First-principles data

## zinc-blende InSb in F-43m
DFT-PBEsol results
Hill shear modulus: 20.73 GPa
VRH-averaged elastic modulus E: 53.51 GPa
stiffness matrix element C11: 61.04 GPa
stiffness matrix element C12: 33.37 GPa
stiffness matrix element C44: 27.18 GPa
ν (Hill average): 0.291
experiment: shear modulus = 23 GPa (isotropic average), Young's modulus = 61.9 GPa (zincblende, isotropic polycrystal average), C11 = 66.69 GPa (zincblende), C12 = 36.45 GPa (single crystal, 300 K), C44 = 30.2 GPa (cubic, single crystal, 298 K), Poisson's ratio = 0.298 (isotropic average of measured elastic constants)

## carbon in No. 227, +1% (001) biaxial strain
DFT-PBEsol results
electron effective mass: 0.40 m₀
experiment: unstrained C (diamond, Fd-3m): electron mass = 0.386 m_e (single crystal, conductivity, time-resolved cyclotron resonance)

## PdBr2F in Immm
r2SCAN+rVV10 results
width of the energy window where the principal components of Re ε differ in sign: 0.00 eV
chroma in the L*a*b* color space: 4
perceptual lightness L*: 59
colour coordinate a*: -3
b* color value (+ yellow, − blue): -2
solar absorptance of a flat surface: 75 %

## YFeRhSi2 in No. 119, (112) surface, treated as non-magnetic
r2SCAN+rVV10 results
vacuum work function: 4.5 eV

## YFe2 in No. 194
DFT-PBE results
magnetic moment: 1.1 μB/atom
experiment: YFe2 (Fd-3m): saturation moment per atom = 0.9333 μB

## RbNaPb2Se3 in P-1
hybrid DFT (HSE06) results
calculated smallest direct band-gap energy Eg,dir: 1.72 eV

## Ir5PtBe3 in No. 107
time-dependent r2SCAN results
main EELS peak energy (TDDFT): 30.2 eV

## Ra3Ba in Pm-3m
DFT (r2SCAN) results
atomic volume: 72 Å³/atom

## ordered Na0.5Li0.5RaF3 in No. 123
r2SCAN, of the electrons alone, at long wavelengths results
optical index n: 1.574
double refraction: 0.000

## ThCo2Ir3 in No. 191
DFT (r2SCAN) results
magnetic moment: 0.0 μB/atom

## HfMoSi in P-62m
DFT (r2SCAN) results
transport spin polarization (negative if minority spins dominate): -19 %
smallest unscreened plasma frequency for any polarisation direction: 2.13 eV
largest principal value of the plasma frequency tensor: 3.29 eV
electron mean free path–resistivity product λρ_0: 18.4 10⁻¹⁶ Ω m²
resistivity–mean free path product along the most favorable axis: 11.8 10⁻¹⁶ Ω m²
resistivity–mean free path product along the least favorable axis: 25.5 10⁻¹⁶ Ω m²

## W2SeTe3 in P3m1, -1.6% biaxial strain in the (0001) plane
PBE+D3(BJ) results
remark: doubtful
mean high-frequency relative permittivity: 16.34
n∞ (orientational average): 4.042

## ordered AgTa0.5Nb0.5O3 in No. 14
hybrid DFT (HSE06) results
calculated smallest direct band-gap energy Eg,dir: 2.94 eV

## ZnICl in No. 33
DFT (r2SCAN) results
atomic volume: 34 Å³/atom

## Cs2AuSb in Cmcm
hybrid DFT (HSE06) results
magnetic moment: 0.0 μB/atom

## AlIn2P2As in No. 119
DFT-PBEsol results
compression modulus: 69 GPa